HSE06 hybrid DFT run on Ba₂GeTe₂Se₂ [P2₁/m, No. 11], (10-1)-oriented surface, Ba termination above Te, from the bulk band edges finished: surface EA = 2.87 eV
r2SCAN+D3(BJ) run on Zr₃HfI₈ [R3m, No. 160] finished: theoretical smallest direct gap = 0.680 eV
r2SCAN meta-GGA run on Ti₄Au₂N₃ [P-3m1, No. 164] finished: density = 9.56 g/cm³, energy relative to competing phases = 32 meV atom⁻¹, density of states at the Fermi energy = 0.56 per eV per atom
r2SCAN meta-GGA run on SnPd₂BaS₄ [I-42m, No. 121], 119Sn Mössbauer parameters finished: isomer shift (IS) at the Sn site relative to CaSnO₃ or SnO₂ = 1.86 mm/s, QS(Sn) = 0.31 mm/s, V_zz at the Sn nucleus = -3.73 ×10²¹ V/m², EFG asymmetry parameter η at the Sn site = 0.00
r2SCAN+rVV10 with HSE06 band edges run on YCaLiBr₆ [P-31c, No. 163], point defect V_Br, at the chemical potential limit most favorable to the defect finished: formation energy ΔE_f with the Fermi level at the center of the bandgap = 0.15 eV
r2SCAN+U run on SrNiP2O7 [P21/c], at 600 K finished: 3rd-order/2nd-order force ratio in percent for thermal displacements with classical statistics = 19, four-phonon share of heat-carrying phonon scattering in per cent = 18, percentage of κ_lat carried by phonon coherences = 38
r2SCAN+U run on MoCs₃F₆ [Fm-3m, No. 225] finished: theoretical direct band gap = 3.87 eV
r2SCAN meta-GGA run on U₂MgCa₃N₆ [C2/m, No. 12] finished: distance between the nearest uranium and nitrogen atoms = 2.10 Å, distance between the nearest magnesium and nitrogen atoms = 2.29 Å, distance between the nearest calcium and nitrogen atoms = 2.45 Å
r2SCAN meta-GGA run on AcCu2GeSi [I4mm] finished: unscreened intraband plasma energy = 5.08 eV, minimum Drude plasma frequency over polarization directions = 4.96 eV, first (lowest) plasmon energy = 14.21 eV, percentage of solar radiation absorbed by an opaque slab = 47 %, light transmittance τ_v of a 10 nm layer = 29 %, width of the hyperbolic region = 0.00 eV
r2SCAN meta-GGA run on Al₄Au₃PtY₂ [P-4m2, No. 115] finished: density of states at the Fermi level with spin-orbit coupling = 0.41 per eV per atom
r2SCAN meta-GGA run on TiMg₃BaN₄ [Cm, No. 8] finished: position of the strongest infrared absorption band = 521 cm^-1, I_IR of the strongest band = 2313 km/mol, total infrared intensity = 10014 km/mol, wavenumber of the highest-lying longitudinal polar phonon = 783 cm^-1
r2SCAN meta-GGA run on CuCoScSi₂ [I-4m2, No. 119] finished: PDOS(E_F) of scandium 3d orbitals per eV per atom of Sc = 0.50, PDOS(E_F) of cobalt 3d orbitals per eV per atom of Co = 0.45, PDOS(E_F) of copper 3d orbitals per eV per atom of Cu = 0.071, PDOS(E_F) of silicon 3p orbitals per eV per atom of Si = 0.17
r2SCAN+SOC run on Bi₂Mg₂Ca [P-3m1, No. 164], conduction electrons (remark: The undoped crystal's own electrons and holes change the coefficient by 10 μV/K or more up to 10¹⁸ per cm³ at 600 K and up to 10¹⁹ at 900 K, and the second set's often at heavier doping and lower temperature too. Those values hang on the gap, and on giving electrons and holes the same relaxation time. r2SCAN usually makes a gap too narrow. HSE06 gives these bands a gap of 0.51 eV) finished: thermoelectric power at 600 K and a carrier density of 1e+18 cm⁻³ = -525 uV/K, thermoelectric power at 600 K and a carrier density of 1e+19 cm⁻³ = -416 uV/K, thermoelectric power at 600 K and a carrier density of 1e+20 cm⁻³ = -228 uV/K, thermoelectric power at 600 K and a carrier density of 1e+21 cm⁻³ = -76 uV/K
r2SCAN+rVV10 run on a-(HfO₂)₀.₅₃(MgO)₀.₄₇ (remark: a learned potential made the glass; this method failed its lab check; its conductivities tend to be low) finished: thermal conductivity at 300 K from Allen-Feldman theory = 0.883 W m-1 K-1, α(300 K) = 0.334 mm²/s
r2SCAN meta-GGA run on In₂SrBa₈ [Imm2, No. 44] finished: Sr local moment = -0.03 μ_B, In local moment = -0.18 μ_B
r2SCAN meta-GGA run on ZnPt₅As [P4/mmm, No. 123], (001)-oriented surface, a half-occupied layer of As termination above 2 Pt finished: scalar surface stress ½ Tr f (positive if tensile) = 2.0 N/m
DFT (PBEsol) run on Cd3HgS2Se2 [R3m] finished: theoretical smallest direct gap = 0.151 eV
HSE06 hybrid DFT run on BiPt₂PdTe [P2₁/m, No. 11] finished: theoretical E_g = 0.00 eV
DFT (PBEsol) run on SnC2N4 [Pn-3m] finished: ε(0) = 5.0
MS-B86bl run on RbCsSe [P4/nmm, No. 129] finished: harmonic average of the effective mass of holes over crystal directions = 1.880 mₑ
r2SCAN meta-GGA run on MnP₄ [Cc, No. 9], (110)-oriented surface, a half-occupied layer of P termination above P and MnP and, on the other side, a half-occupied layer of P termination above P and P finished: average surface formation energy = 1.45 J m-2, mean tensile surface stress τ (in-plane average) = 1.6 N/m
r2SCAN+U run on FeMgP₂O₇ [P-1, No. 2] finished: m_e* = 9.80 mₑ
r2SCAN meta-GGA run on GaAu₂ [P2₁/m, No. 11] finished: avg. Bader vol. (Au) = 20.9 Å³, avg. Bader vol. (Ga) = 13.2 Å³
r2SCAN+rVV10 run on Bi₄Pd₄Ba₃ [Pmmm, No. 47] finished: density of states at the Fermi energy = 0.29 per eV per atom
r2SCAN meta-GGA run on GaCu₁₄Co [Amm2, No. 38] finished: enthalpy of formation = 0.01 eV/atom
a Pourbaix diagram (r2SCAN+rVV10, with tabulated energies of ions and oxides) run on Hf₂Sb₃Te [Cm, No. 8], pH: 7 finished: Gibbs free energy relative to the stable Pourbaix phases at 1.23 V and pH 7 = 6.09 eV/atom, proportion of atoms other than O and H forming aqueous or gaseous species at 1.23 V and pH 7 = 67 %, volume of O-bearing solid corrosion products normalized to the volume of material consumed (pH 7, 1.23 V) = 0.5
r2SCAN meta-GGA run on UNa₂TeO₇ [Ama2, No. 40], (110)-oriented surface, O termination above O and O finished: occupied surface-state energy referenced to the valence band top = 0.45 eV, scalar surface stress ½ Tr f (positive if tensile) = 1.5 N/m
HSE06 hybrid DFT run on Zr₇Ba₂O₁₆ [R-3, No. 148], point defect V_Ba finished: ε(0/+) − E_v = 1.42 eV, E_c − ε(0/+) = 4.00 eV, ε(2-/0) − E_v = 1.53 eV, E_c − ε(2-/0) = 3.90 eV
r2SCAN meta-GGA run on ZnSr₂SeO₆ [R-3, No. 148] finished: enthalpy of formation = -2.00 eV/atom
DFT (PBEsol) run on Hf3Ta2NbC6 [P-3m1], on the lattice of Ti3Ta2NbC6 finished: average DOS within approximately ±0.4 eV of the Fermi level = 0.253 states/eV per atom
r2SCAN meta-GGA run on PbMgCdF6 [P-31c] finished: in-plane electron effective mass m*_ab = 0.65 mₑ, electron effective mass along the c axis = 0.80 mₑ
r2SCAN meta-GGA run on Ni2Pd5 [I4/mmm] finished: elastic modulus c11 = 290 GPa, elastic modulus c12 = 111 GPa, elastic modulus c13 = 171 GPa, elastic modulus c33 = 228 GPa, elastic modulus c44 = 90.3 GPa, elastic modulus c66 = 52.5 GPa